Formula, Space group, Theory, Remark, Result, expt.
Cs3CeAc3S8, "R-3m, no. 166", r²SCAN+rVV10, -, calculated least direct gap 1.49 eV; calculated band gap with spin-orbit coupling 1.39 eV, -
CsP5, Pmc21, HSE06, -, calculated least direct gap 2.12 eV; calculated band gap with spin-orbit coupling 2.11 eV, -
trigonal lithium potassium sulfate, -, r2SCAN, -, calculated least direct gap 6.11 eV, -
ZrRu2O6, Pnnm, r2SCAN, -, calculated least direct gap 0.21 eV, -
LaAlWO6, "P312, no. 149", HSE06, -, calculated least direct gap 4.66 eV; calculated band gap with spin-orbit coupling 4.59 eV; density 6.45 g/cm³; energy above competing phases 28 meV/atom, -
Na2CeYO4, "P2/m, no. 10", HSE06, -, calculated least direct gap 2.93 eV, -
ottemannite Sn2S3, Pnma, HSE06, -, calculated least direct gap 1.32 eV; calculated band gap with spin-orbit coupling 1.24 eV, "band gap = 1.1 eV (single crystal, XPS and inverse photoemission)"
KTmCl4, "C2/c, no. 15", HSE06, 4f levels left out, calculated least direct gap 6.53 eV, -